First-principles data

PBEsol+DMFT at 600 K with a fixed double counting, paramagnetic run on KFeAs2 (No. 11), double counting: fixed, kelvin: 600 finished: DMFT-calculated electronic gap of the paramagnet = 0.0 eV, mass renormalisation factor within DMFT = 2.5, Sommerfeld coefficient γ per formula unit from DMFT = 20.6 mJ/(mol K²), largest screened local moment along one axis from paramagnetic DMFT = 1.3 μ_B, largest DMFT instantaneous local moment m_inst along the spin quantisation axis = 2.17 μ_B
r2SCAN, for the best-conducting or the mean polarisation run on MgPdSb (No. 186) finished: energy of the first plasmon for the polarisation of highest conductivity or averaged over polarisations = 2.05 eV
r2SCAN+rVV10 run on Eu2PO3N (No. 36) finished: crystallographic density Dx = 6.54 g/cm³, signed distance to the hull of all other phases (positive above) = 98 meV/atom, cohesive energy per atom = 5.65 eV/atom
r²SCAN run on YbMnB4 (P6/mmm) finished: compression modulus = 174 GPa
r2SCAN+rVV10 run on Rb2HgS2 (C2/m) finished: crystallographic density Dx = 4.15 g/cm³, signed distance to the hull of all other phases (positive above) = 14 meV/atom, cohesive energy per atom = 2.69 eV/atom
r²SCAN run on As4N3F3 (No. 12) finished: calculated band gap = 0.56 eV
r²SCAN run on Ti3CdC (No. 221), at the lattice parameters of Ti3AlC finished: calculated band gap = 0.00 eV
r²SCAN run on FeGe2 (iron digermanide) (No. 140) finished: crystallographic density Dx = 7.78 g/cm³, signed distance to the hull of all other phases (positive above) = 130 meV/atom, cohesive energy per atom = 4.05 eV/atom, DOS at the Fermi level = 0.15 per eV per atom; vs expt.: density 7.7 g/cm³ (tetragonal)
MS2 run on CdZnTe2 (P-4m2) finished: reciprocal of the direction-averaged inverse hole effective mass = 0.198 mₑ
r²SCAN run on Ba2BC2N2(CN) (No. 160) finished: crystallographic density Dx = 3.48 g/cm³, signed distance to the hull of all other phases (positive above) = 297 meV/atom, cohesive energy per atom = 5.80 eV/atom
GGA-PBEsol run on ordered In0.25Ga0.5Al0.25As (No. 121) finished: frequency of the lowest Γ-point optical mode (negative values denote imaginary frequencies) = 64.91 cm^-1, lattice thermal conductivity (κxx + κyy + κzz)/3 at 300 K = 18.07 W m-1 K-1, lattice thermal conductivity κ⊥ (normal to c) at 300 K = 18.66 W m-1 K-1, c-axis component of the lattice thermal conductivity tensor at 300 K = 16.90 W m-1 K-1, κl,avg (300 K, no isotope scattering) = 18.20 W m-1 K-1
r²SCAN run on Zr2Nb3Se (No. 129) finished: crystallographic density Dx = 7.35 g/cm³, signed distance to the hull of all other phases (positive above) = 96 meV/atom, cohesive energy per atom = 5.97 eV/atom, DOS at the Fermi level = 1.06 per eV per atom
r2SCAN+rVV10 run on Cs3Y7Se12 (No. 58) finished: crystallographic density Dx = 4.74 g/cm³, signed distance to the hull of all other phases (positive above) = 2 meV/atom, cohesive energy per atom = 5.09 eV/atom
HSE06@PBE run on ordered W0.5Mo0.5O3 (No. 4), -3% equibiaxial strain in (001) finished: calculated smallest direct gap = 3.240 eV
rev-vdW-DF2 run on KCu2S2 (No. 164) finished: crystallographic density Dx = 3.99 g/cm³, signed distance to the hull of all other phases (positive above) = 28 meV/atom, DOS at the Fermi level = 0.73 per eV per atom
DFT-LDA run on K3AuO (potassium auride oxide) (No. 221) (remark: doubtful) finished: reciprocal of the direction-averaged inverse hole effective mass = 1.887 mₑ
HSE run on PdGeS (No. 9) finished: calculated band gap = 0.90 eV
PBE+D3(BJ) run on PtSeTe, two-dimensional (2D) nanosheet, parallel bilayer, Te-on-Se stacking (remark: doubtful) finished: electron affinity χ = 5.03 eV
PBE+D3 run on SnPbGe2 (Pmm2) finished: DOS within ~0.4 eV of EF = 0.211 states/eV per atom
an optimally tuned hybrid (PBE-based, with a spin-orbit correction) run on Bi12TiO20 (No. 197) finished: calculated energy difference ΔEg between the smallest direct and fundamental band gaps using the optimally tuned (OT) hybrid = 0.28 eV
GGA-PBEsol run on InGaO3(0001) surface (No. 148), 18.8 Å thick film finished: VBM depth below vacuum = 6.23 eV
Stillinger-Weber (force field) run on zinc-blende ZnSe (No. 216), -2% [001] uniaxial strain finished: cell volume per atom = 22.6 Å3/atom; vs expt.: unstrained ZnSe (F-43m): volume 22.76 Å³/atom (diffraction)
r2SCAN+rVV10 run on natisite-type Li2TiGeO5 finished: crystallographic density Dx = 3.73 g/cm³, signed distance to the hull of all other phases (positive above) = 16 meV/atom, cohesive energy per atom = 5.51 eV/atom
PBEsol+DMFT at 600 K with a fixed double counting run on ThMnNi4 (No. 216), double counting: fixed, kelvin: 600 finished: magnetic-ion character at the poorer band edge in DMFT, set to 0 if gapless or if a wide band determines the gap = 0.0 %
r²SCAN run on half-Heusler VRuSb finished: net magnetization = 0.00 μB per atom
GGA-PBEsol run on perovskite CaMoO3 finished: crystallographic density Dx = 5.28 g/cm³, DOS at the Fermi level = 0.50 per eV per atom; vs expt.: density 5.171 g/cm³ (perovskite type, X-ray cell volume)
r2SCAN+rVV10 run on PbHfO3 (lead hafnate) (No. 167) finished: net magnetization = 0.00 μB per atom
r²SCAN run on Li2LaSe2I (No. 164) finished: net magnetization = 0.00 μB per atom
GGA-PBEsol run on B1 magnesia, +1% equibiaxial strain in (110) finished: frequency of the lowest Γ-point optical mode (negative values denote imaginary frequencies) = 362.3 cm^-1
MS2 run on B4 magnesium selenide, at a pressure of 6 GPa finished: cell volume per atom = 23.7 Å3/atom
r2SCAN+rVV10 run on CeCuNSe (No. 129) finished: net magnetization = 0.00 μB per atom
GGA-PBEsol run on NaCl-type lithium iodide (remark: without LO-TO splitting) finished: highest phonon wavenumber at q = 0 (without LO–TO splitting) = 159 cm^-1; vs expt.: LiI (Fm-3m): highest zone-centre phonon 144 cm⁻¹ (film, far-infrared transmission)